{"compound": "YbCl2", "space_group": "Pbca", "method": "r2SCAN meta-GGA", "average vibrational frequency of the ytterbium atoms [cm⁻¹]": 79, "average vibrational frequency of the chlorine atoms [cm⁻¹]": 163}
{"compound": "Ga3AgCa2", "space_group": "Cm", "method": "r2SCAN meta-GGA", "elastic tensor component C44 [GPa]": 39.9, "elastic tensor component C55 [GPa]": 31.5, "elastic tensor component C66 [GPa]": 44.3, "elastic tensor component C15 [GPa]": 3.9, "elastic tensor component C25 [GPa]": 6.2, "elastic tensor component C35 [GPa]": 4.0}
{"compound": "orthorhombic ZnSb", "space_group": "Pbca", "system": "missing Zn atom", "method": "HSE06 hybrid DFT", "remark": "further charges may be stable", "(0/−) defect level above the top of the valence band [eV]": 0.00, "(0/−) defect level below the bottom of the conduction band [eV]": 0.62, "(−/2−) defect level above the top of the valence band [eV]": 0.02, "(−/2−) defect level below the bottom of the conduction band [eV]": 0.60}
{"compound": "Au3TiMg2", "space_group": "P4/mmm", "method": "r2SCAN meta-GGA", "average Bader volume of Mg [Å³]": 5.7, "average Bader volume of Ti [Å³]": 10.7, "average Bader volume of Au [Å³]": 27.3}
{"compound": "SiSeS", "space_group": "C2/m", "system": "(20-1) facet, S termination above Se", "method": "r²SCAN+rVV10", "theoretical band gap at the surface [eV]": 2.49}
{"compound": "Al4Ti3C6", "space_group": "R-3m", "system": "(10-14) facet, half a layer of Ti termination above Al and 2 C", "method": "r2SCAN meta-GGA", "directionally averaged tensile surface stress [N/m]": 0.7}
{"compound": "CuCe2FrSe4", "space_group": "Cmcm", "method": "r²SCAN+rVV10", "remark": "One compound that might be among its lowest competing phases, FrCe2Cu3Se5 (structure by analogy, space group Cm, with 22 atoms in its primitive cell), went uncalculated, so the energy above the hull may be too low", "energy above the convex hull [meV per atom]": 0.0}
{"compound": "IrLaC2", "space_group": "Amm2", "method": "r2SCAN meta-GGA", "D(E_F) [per eV per atom]": 0.17}
{"compound": "Cd2YBaLi2NaSb4", "space_group": "P2_1/m", "method": "HSE06 hybrid DFT", "theoretical direct band gap [eV]": 0.71}
{"compound": "SnSc2MnO6", "space_group": "R3", "method": "r²SCAN+U", "average Bader volume of Mn [Å³]": 10.4, "average Bader volume of Sc [Å³]": 8.5, "average Bader volume of Sn [Å³]": 10.3, "average Bader volume of O [Å³]": 13.5}
{"compound": "ZnCaBaNSb", "space_group": "P2_1/m", "method": "optB88-vdW", "hole effective mass (harmonic mean over directions) [m0]": 0.204}
{"compound": "AlGa2Sb3", "space_group": "Cmc2_1", "method": "BEEF-vdW", "formation energy from the elements [eV/atom]": -0.2}
{"compound": "Be2SrP2", "space_group": "I4/mmm", "method": "PET-OMat-S (machine-learned potential)", "frequency of the lowest Γ-point optical mode (negative values denote imaginary frequencies) [cm⁻¹]": 95.72}
{"compound": "MnZrB2O6", "space_group": "R-3", "method": "r²SCAN+U", "modulus of the zirconium nuclear quadrupole coupling e²Qq/h [MHz]": 19.8, "position of the highest-frequency peak in the zirconium NQR spectrum [MHz]": 5.95, "electric field gradient V_zz at B [×10²¹ V/m²]": 2.73, "η_Q(B)": 0.00, "modulus of the boron nuclear quadrupole coupling e²Qq/h [MHz]": 2.68, "position of the highest-frequency peak in the boron NQR spectrum [MHz]": 1.34}
{"compound": "Sn2NaSbBr8", "space_group": "P2/m", "method": "r²SCAN+rVV10", "average Bader volume of Na [Å³]": 9.7, "average Bader volume of Sn [Å³]": 23.5, "average Bader volume of Sb [Å³]": 20.6, "average Bader volume of Br [Å³]": 39.5}
{"compound": "VInCa2O6", "space_group": "P2_1/c", "system": "calculated at 300 K", "method": "r2SCAN meta-GGA", "phononic part of the thermal conductivity [W m-1 K-1]": 3.4, "isotopically pure κ_ph [W m-1 K-1]": 3.4, "lattice thermal conductivity κ_L for 100 nm grains [W m-1 K-1]": 2.8, "thermal diffusivity α (lattice only) [mm²/s]": 1.2, "C_V/V [MJ/(m³ K)]": 2.82, "heat-capacity-weighted relative anharmonic linewidth (% of phonon frequency)": 4.4}
{"compound": "ZnAu2Pd9", "space_group": "P4/mmm", "method": "r2SCAN meta-GGA", "unscreened free-carrier plasma energy ħω_p [eV]": 5.67, "lowest of the three principal unscreened plasma energies [eV]": 5.29, "plasmonic quality factor −ε_1/ε_2 at 633 nm": 0.68, "solar absorptance of an opaque sample [%]": 29, "visible light transmission (VLT) through a 10 nm film [%]": 26, "width of the hyperbolic region [eV]": 0.00}
{"compound": "SnMgAg2S4", "space_group": "I-4", "method": "r²SCAN shifted to the HSE06 gap", "theoretical absorption onset energy minus bandgap [eV]": 0.10, "absorption threshold for vertical transitions at α = 10 μm⁻¹ [eV]": 2.97, "coefficient of direct absorption for 589 nm light [per μm]": 1.3, "η_max of an ideal 0.5 μm thick solar cell (direct transitions only) [%]": 21.2}
{"compound": "ZrSi2 (010) on a FeP2 (101) substrate", "method": "r²SCAN+rVV10", "remark": "this method failed a lab check: work of separation", "ideal work of separation (W_sep) [J/m^2]": 3.76}
{"compound": "MnPd", "space_group": "Pm-3m", "method": "HSEsol", "spin contribution to the Mn magnetic moment [μ_B]": 4.33, "expt.": "MnPd (P4/mmm): ordered moment = 4.4 μB (for Mn, neutron diffraction)"}
{"compound": "Ga3AuLa", "space_group": "I4mm", "method": "mBEEF", "electronic DOS in a window of about ±0.2 eV centered on the Fermi energy [states/eV per atom]": 0.255}
{"compound": "Ca4RhPt", "space_group": "C2/c", "method": "r2SCAN meta-GGA", "elastic tensor component C46 [GPa]": 2.4}
{"compound": "GaAu4Ag2Ca", "space_group": "R-3m", "method": "r2SCAN meta-GGA", "electric field gradient V_zz at Ca [×10²¹ V/m²]": 0.33, "η_Q(Ca)": 0.00, "modulus of the calcium nuclear quadrupole coupling e²Qq/h [MHz]": 0.321, "position of the highest-frequency peak in the calcium NQR spectrum [MHz]": 0.069, "electric field gradient V_zz at Ag [×10²¹ V/m²]": 0.46, "η_Q(Ag)": 0.00}
{"compound": "HgAg2Rb2Cl6", "space_group": "R-3m", "method": "r²SCAN+rVV10", "η_Q(Rb)": 0.00, "electric field gradient V_zz at Ag [×10²¹ V/m²]": 20.3, "η_Q(Ag)": 0.00}
{"compound": "YAgAl3", "space_group": "I-4m2", "method": "r2SCAN meta-GGA", "D(E_F) [per eV per atom]": 0.22}
{"compound": "HgZn5S5Se", "space_group": "P3m1", "system": "-0.8% uniaxial strain along [0001]", "method": "DFT-LDA", "ΔE vs. the undeformed cell [meV per atom]": 0.536, "σ (uniaxial, tension positive) [GPa]": -0.973}
{"compound": "ZnBi6P2O14F2", "space_group": "C2/c", "method": "r2SCAN meta-GGA", "energy above the convex hull [meV per atom]": 77, "cohesive energy per atom [eV/atom]": 4.33, "density ρ [g/cc]": 7.36, "formation energy per atom including spin-orbit coupling [eV/atom]": -1.684}
{"compound": "AlCu", "space_group": "P2_13", "method": "r2SCAN meta-GGA", "remark": "elastically unstable", "elastic tensor component C11 [GPa]": 117, "elastic tensor component C12 [GPa]": 130, "elastic tensor component C44 [GPa]": 4.6}
{"compound": "Au6PdHf", "space_group": "C2/m", "method": "r2SCAN meta-GGA", "hafnium 5d occupation number per atom": 3.0, "centre of gravity of the occupied Hf 5d states with respect to the Fermi energy [eV]": -3.57, "palladium 4d occupation number per atom": 9.5, "centre of gravity of the occupied Pd 4d states with respect to the Fermi energy [eV]": -2.15, "gold 5d occupation number per atom": 9.7, "centre of gravity of the occupied Au 5d states with respect to the Fermi energy [eV]": -4.75}
{"compound": "AgBi3O10P2", "space_group": "P1", "system": "Ag self-interstitial", "method": "r²SCAN with HSE06 band edges", "(+/0) defect level above the top of the valence band [eV]": 2.44, "(+/0) defect level below the bottom of the conduction band [eV]": 1.28, "(0/−) defect level above the top of the valence band [eV]": 2.49, "(0/−) defect level below the bottom of the conduction band [eV]": 1.23}
{"compound": "YMo2SbO9", "space_group": "C2/c", "system": "F on O's site, site 8f at 0.08 0.01 0.9, in the growth that favours it most", "method": "r²SCAN with HSE06 band edges", "formation energy with the Fermi level at midgap [eV]": 0.62}
{"compound": "Bi4MnS7", "space_group": "P-3m1", "method": "r²SCAN+rVV10", "V/N [Å³/atom]": 25, "expt.": "Bi4MnS7 (C2/m): volume = 24.44 Å³/atom (293 K, diffraction)"}